| formula | space group | system | theory | result | experimental value |
|---|---|---|---|---|---|
| LiLuW2O8 | P2/c | at 300 K | r2SCAN meta-GGA | lattice thermal conductivity (a) 3.2 W/(m K); lattice thermal conductivity (b) 1.8 W/(m K); lattice thermal conductivity (c) 2.4 W/(m K) | - |
| CuMg(SO4)2 | P2_1/c | for T = 300 K | r2SCAN meta-GGA | lattice thermal conductivity (a) 4.0 W/(m K); lattice thermal conductivity (b) 4.7 W/(m K); lattice thermal conductivity (c) 4.7 W/(m K) | - |
| vanadium(IV) oxide (VO2) | Pnma | for T = 600 K | r2SCAN+U | lattice thermal conductivity 4.5 W/(m K); isotopically pure lattice thermal conductivity 4.5 W/(m K); lattice thermal conductivity in 100 nm grains 3.7 W/(m K); lattice thermal diffusivity 1.8 mm²/s; isochoric heat capacity 2.47 MJ/(m³ K); heat capacity weighted anharmonic linewidth percent of frequency 3.9 | - |
| NiU2O6 | P321 | at 600 K | r2SCAN+U | lattice thermal conductivity 3.0 W/(m K); isotopically pure lattice thermal conductivity 3.0 W/(m K); lattice thermal conductivity in 100 nm grains 2.4 W/(m K); lattice thermal diffusivity 1.0 mm²/s; isochoric heat capacity 2.96 MJ/(m³ K); heat capacity weighted anharmonic linewidth percent of frequency 4.2 | - |
| CaCoOS | P6_3mc | for T = 600 K | r2SCAN meta-GGA | lattice thermal conductivity 4.2 W/(m K); isotopically pure lattice thermal conductivity 4.2 W/(m K); lattice thermal conductivity in 100 nm grains 3.3 W/(m K); lattice thermal diffusivity 1.8 mm²/s; isochoric heat capacity 2.39 MJ/(m³ K); heat capacity weighted anharmonic linewidth percent of frequency 3.1 | - |
| TmBi2O4Cl | P4/mmm | for T = 300 K | r2SCAN meta-GGA | lattice thermal conductivity 6.3 W/(m K); isotopically pure lattice thermal conductivity 6.3 W/(m K); lattice thermal conductivity in 100 nm grains 4.7 W/(m K); lattice thermal diffusivity 2.9 mm²/s; isochoric heat capacity 2.15 MJ/(m³ K); heat capacity weighted anharmonic linewidth percent of frequency 2.8 | - |
| Mg7NiSi4O16 | P-1 | for T = 600 K | r2SCAN+U | lattice thermal conductivity (a) 6.4 W/(m K); lattice thermal conductivity (b) 5.4 W/(m K); lattice thermal conductivity (c) 3.0 W/(m K) | - |
| neodymium gallium oxide (NdGaO3) | Pnma | for T = 300 K | r2SCAN meta-GGA | lattice thermal conductivity 6.4 W/(m K); isotopically pure lattice thermal conductivity 6.5 W/(m K); lattice thermal conductivity in 100 nm grains 4.1 W/(m K); lattice thermal diffusivity 2.2 mm²/s; isochoric heat capacity 2.85 MJ/(m³ K); heat capacity weighted anharmonic linewidth percent of frequency 2.5 | thermal conductivity 6.8 W/(m K) (295 K, dc heated bar) |
| Ba6PdSe5 | C2/m | for T = 300 K | r2SCAN+rVV10 | lattice thermal conductivity 4.6 W/(m K); isotopically pure lattice thermal conductivity 4.7 W/(m K); lattice thermal conductivity in 100 nm grains 3.1 W/(m K); lattice thermal diffusivity 4.0 mm²/s; isochoric heat capacity 1.14 MJ/(m³ K); heat capacity weighted anharmonic linewidth percent of frequency 0.96 | - |
| potassium copper phosphate (KCuPO4) | Cmce | for T = 300 K | r2SCAN meta-GGA | lattice thermal conductivity (a) 3.5 W/(m K); lattice thermal conductivity (b) 1.9 W/(m K); lattice thermal conductivity (c) 1.3 W/(m K) | - |
| Tl2MnGeTe4 | I-42m | for T = 300 K | r2SCAN+rVV10 | lattice thermal conductivity 0.37 W/(m K); isotopically pure lattice thermal conductivity 0.37 W/(m K); lattice thermal conductivity in 100 nm grains 0.33 W/(m K); lattice thermal diffusivity 0.28 mm²/s; isochoric heat capacity 1.30 MJ/(m³ K); heat capacity weighted anharmonic linewidth percent of frequency 7.9 | - |
| In3GaO6 | R-3 | for T = 600 K | r2SCAN meta-GGA | lattice thermal conductivity (a) 5.9 W/(m K); lattice thermal conductivity (b) 5.9 W/(m K); lattice thermal conductivity (c) 4.9 W/(m K) | - |